{"formula": "triclinic KNp2Cl8", "sg": "P-1", "xc": "r²SCAN+rVV10", "volume [Å³/atom]": 25.2}
{"formula": "CaGaSi", "sg": "P-6m2", "xc": "DFT-r2SCAN", "permittivity at 633 nm (ε1)": 6.9, "permittivity at 633 nm (ε2)": 3.8}
{"formula": "P-3m1 SiTe2(0001) on C2/m In2Ge2O7(010)", "xc": "r²SCAN+rVV10", "shortest distance across [Å]": 2.88, "interface dipole [eV]": -0.79}
{"formula": "Ba3Cd2Sb4", "sg": "C2/m", "xc": "r²SCAN+rVV10", "nearest neighbours (Sb–Sb) [Å]": 2.82, "nearest neighbours (Cd–Sb) [Å]": 2.92, "nearest neighbours (Ba–Sb) [Å]": 3.45}
{"formula": "cubic La3Bi3O11", "sg": "Pn-3", "case": "(1 1 1)-oriented surface", "xc": "DFT-r2SCAN", "work function [eV]": 4.35}
{"formula": "CaLaNiZn", "sg": "Amm2", "xc": "DFT-r2SCAN", "nearest neighbours (Ni–Zn) [Å]": 2.57, "nearest neighbours (La–Ni) [Å]": 2.95, "nearest neighbours (Ca–Zn) [Å]": 3.02}
{"formula": "YbRu3B2", "sg": "P6/mmm", "xc": "PET-OMat-S (machine-learned potential)", "volume [Å³/atom]": 13.1, "expt.": "volume = 12.89 Å³/atom (diffraction)"}
{"formula": "tetragonal Hf4ZrRh", "sg": "P4/mmm", "xc": "DFT-r2SCAN", "bulk modulus [GPa]": 120}
{"formula": "tetragonal ordered MnGa0.5Al0.5", "sg": "P4/mmm", "xc": "DFT-r2SCAN", "remark": "metallic, and in good metals electrons carry most of the heat", "bulk over shear modulus": 1.35, "longitudinal sound speed [km/s]": 5.72, "transverse sound speed [km/s]": 3.49, "mean sound speed [km/s]": 3.85, "Debye temperature [K]": 476, "minimum lattice thermal conductivity [W/(m K)]": 1.2}
{"formula": "triclinic MgGe4V2O12", "sg": "P1", "xc": "r²SCAN+U", "energy above hull [meV/atom]": 43, "density [g/cm³]": 4.43}
{"formula": "monoclinic Ca2Ir2ZnGe3", "sg": "Cm", "xc": "DFT-r2SCAN", "electrons per atom (filled shells, Ge 4p)": 3.1, "band centre from the Fermi level (filled shells, Ge 4p) [eV]": -3.43}
{"formula": "GaBi", "sg": "P4/nmm", "xc": "r²SCAN+rVV10", "unscreened plasma energy of free electrons [eV]": 3.81, "least unscreened plasma energy over polarisations [eV]": 3.16, "lowest plasmon [eV]": 13.78, "sunlight absorbed by an opaque piece [%]": 43, "daylight through a 10 nm film [%]": 14, "width of hyperbolic range [eV]": 0.00}
{"formula": "SrCu2GaF8", "sg": "P-1", "xc": "r²SCAN+U", "quadrupole coupling size (Cu) [MHz]": 30.2, "highest NQR line (Cu) [MHz]": 16.7, "field gradient Vzz (Ga) [×10²¹ V/m²]": -2.43, "field gradient's asymmetry (Ga)": 0.95, "quadrupole coupling size (Ga) [MHz]": 10.0, "highest NQR line (Ga) [MHz]": 5.71}
{"formula": "pyrite-type GeN2", "case": "-3% axial strain in the [111] direction", "xc": "PBEsol+D3(BJ)", "hole mass (harmonic mean over directions) [m_e]": 0.472}
{"formula": "triclinic Bi2ZrO5", "sg": "P1", "xc": "r²SCAN+rVV10", "net magnetic moment [μB/atom]": 0.00}
{"formula": "Ti3Al(0001)/α-W(110) junction", "xc": "r²SCAN+rVV10", "work of separation [J/m²]": 5.68, "shortest distance across [Å]": 2.62, "contact potential [eV]": -0.596}
{"formula": "trigonal TiMo3S4Te4", "sg": "P3m1", "case": "+0.5% axial strain in the [11-20] direction", "xc": "r²SCAN+D3(BJ)", "lowest optical phonon at the zone centre (negative if imaginary) [cm⁻¹]": 16.00}
{"formula": "rhombohedral Cr2SnC", "sg": "R3m", "xc": "DFT-HSE06", "volume [Å³/atom]": 14.4}
{"formula": "hexagonal lanthanum sesquioxide", "xc": "DFT-r2SCAN", "lowest optical phonon at the zone centre (negative if imaginary) [cm⁻¹]": 102.2, "mean lattice thermal conductivity at 300 K [W/(m K)]": 4.082, "lattice thermal conductivity across the c axis at 300 K [W/(m K)]": 4.156, "lattice thermal conductivity along the c axis at 300 K [W/(m K)]": 3.936, "mean lattice thermal conductivity at 300 K with a single isotope of each element [W/(m K)]": 4.083}
{"formula": "tetragonal Ba2Ca2SbAsO", "sg": "I4mm", "case": "T = 600 K", "xc": "r²SCAN+rVV10", "lattice thermal conductivity [W/(m K)]": 1.6, "isotopically pure lattice thermal conductivity [W/(m K)]": 1.6, "lattice thermal conductivity in 100 nm grains [W/(m K)]": 1.2, "lattice thermal diffusivity [mm²/s]": 1.1, "isochoric heat capacity [MJ/(m³ K)]": 1.44, "heat capacity weighted anharmonic linewidth percent of frequency": 5.8}
{"formula": "tetragonal TbPS4 (terbium orthothiophosphate)", "sg": "I41/acd", "xc": "DFT-r2SCAN", "mean Bader charge (Tb) [e]": 2.01, "mean Bader charge (P) [e]": 1.67, "mean Bader charge (S) [e]": -0.92}
{"formula": "triclinic Pd5Ag2Au2", "sg": "P-1", "xc": "DFT-r2SCAN", "mean Bader charge (Pd) [e]": -0.01, "mean Bader charge (Ag) [e]": 0.20, "mean Bader charge (Au) [e]": -0.16}
{"formula": "monoclinic ordered K0.5Na1.5ThTe3", "sg": "C2/m", "xc": "r²SCAN+rVV10", "volume [Å³/atom]": 34.3}
{"formula": "tetragonal W2IrNi", "sg": "P4/mmm", "xc": "PET-OMat-S (machine-learned potential)", "lowest optical phonon at the zone centre (negative if imaginary) [cm⁻¹]": 111.7}